optB86b-vdW run on CrB-type calcium monosilicide in No. 63, (001)-plane biaxial strain: -0.8% finished: DOS within ~0.2 eV of E_F = 0.439 states/eV per atom, mean Fermi velocity ⟨v_F⟩ = 3.681 10⁵ m/s, elastic strain energy = 1.164 meV per atom, mean in-plane stress (negative in compression) = -0.983 GPa
optB88-vdW run on Hf2CB in No. 166, fixed Hf2CN cell finished: DOS within ~0.2 eV of E_F = 0.392 states/eV per atom, mean Fermi velocity ⟨v_F⟩ = 6.133 10⁵ m/s
LAK run on niggliite (PtSn), 4 GPa finished: DOS within ~0.2 eV of E_F = 0.338 states/eV per atom, mean Fermi velocity ⟨v_F⟩ = 10.41 10⁵ m/s
PBEsol run on In in I4/mmm finished: DOS within ~0.2 eV of E_F = 0.448 states/eV per atom, mean Fermi velocity ⟨v_F⟩ = 15.11 10⁵ m/s, polarization-averaged intraband plasma energy = 10.73 eV, basal-plane Drude plasma energy ħω_p = 10.90 eV, bare c-axis plasma frequency ω_p,c = 10.37 eV, directionally averaged resistivity–mean free path product = 6.942 10⁻¹⁶ Ω m²; vs measured: plasma energy 10.9 eV (unrestricted Drude plus two-Lorentz fit)
rSCAN run on Ta2PdS6 in C2/m finished: DOS within ~0.2 eV of E_F = 0.099 states/eV per atom
r2SCAN run on intermetallic TiTaCu2 in No. 225 finished: DOS within ~0.2 eV of E_F = 1.120 states/eV per atom, mean Fermi velocity ⟨v_F⟩ = 2.128 10⁵ m/s, polarization-averaged intraband plasma energy = 3.641 eV, directionally averaged resistivity–mean free path product = 10.64 10⁻¹⁶ Ω m²
PBEsol run on titanium aluminum nitride Ti2AlN in No. 194, (0001)-plane biaxial strain: +1% finished: DOS within ~0.2 eV of E_F = 0.468 states/eV per atom, elastic strain energy = 2.635 meV per atom, mean in-plane stress (negative in compression) = 3.330 GPa
PBEsol run on Cr3Si-type Nb3Sb (remark: doubtful) finished: DOS within ~0.2 eV of E_F = 0.484 states/eV per atom
PBEsol run on intermetallic TaRhW2 in No. 123 finished: DOS within ~0.2 eV of E_F = 1.018 states/eV per atom, mean Fermi velocity ⟨v_F⟩ = 4.107 10⁵ m/s, polarization-averaged intraband plasma energy = 6.357 eV, basal-plane Drude plasma energy ħω_p = 6.451 eV, bare c-axis plasma frequency ω_p,c = 6.165 eV, directionally averaged resistivity–mean free path product = 6.478 10⁻¹⁶ Ω m²
PBE run on D022 titanium trialuminide, (001)-plane biaxial strain: +1.5% finished: DOS within ~0.2 eV of E_F = 0.474 states/eV per atom, mean Fermi velocity ⟨v_F⟩ = 4.318 10⁵ m/s, elastic strain energy = 5.909 meV per atom, mean in-plane stress (negative in compression) = 3.612 GPa
LDA run on B20 PtAl, 7.5 GPa finished: DOS within ~0.2 eV of E_F = 0.192 states/eV per atom
PBEsol run on AuGa2 in Fm-3m, +1.2% uniaxial strain along [001] finished: DOS within ~0.2 eV of E_F = 0.304 states/eV per atom, mean Fermi velocity ⟨v_F⟩ = 11.24 10⁵ m/s, polarization-averaged intraband plasma energy = 7.639 eV, basal-plane Drude plasma energy ħω_p = 7.569 eV, bare c-axis plasma frequency ω_p,c = 7.778 eV, directionally averaged resistivity–mean free path product = 10.22 10⁻¹⁶ Ω m²
r2SCAN run on VZrTi2N2 in Amm2 finished: DOS within ~0.2 eV of E_F = 0.521 states/eV per atom, polarization-averaged intraband plasma energy = 3.358 eV, directionally averaged resistivity–mean free path product = 15.41 10⁻¹⁶ Ω m²
PBE run on Hf2CO in P-3m1 finished: DOS within ~0.2 eV of E_F = 0.252 states/eV per atom, mean Fermi velocity ⟨v_F⟩ = 3.811 10⁵ m/s
r2SCAN run on α-titanium, (0001)-plane biaxial strain: -1.6% finished: DOS within ~0.2 eV of E_F = 0.894 states/eV per atom, mean Fermi velocity ⟨v_F⟩ = 2.965 10⁵ m/s, polarization-averaged intraband plasma energy = 3.842 eV, basal-plane Drude plasma energy ħω_p = 3.726 eV, bare c-axis plasma frequency ω_p,c = 4.064 eV, directionally averaged resistivity–mean free path product = 12.34 10⁻¹⁶ Ω m²; vs measured: unstrained Ti (P63/mmc): plasma energy 2.52 eV (Drude fit by eye to infrared optical constants)
PBEsol run on tantalum niobium nitride Ta2NbN3 in No. 187 finished: DOS within ~0.2 eV of E_F = 0.067 states/eV per atom, shear modulus (VRH average) = 248.4 GPa, Hill Young's modulus E_H = 604.6 GPa, elastic constant C11 = 652.9 GPa, elastic constant C12 = 216.7 GPa, elastic constant C13 = 157.4 GPa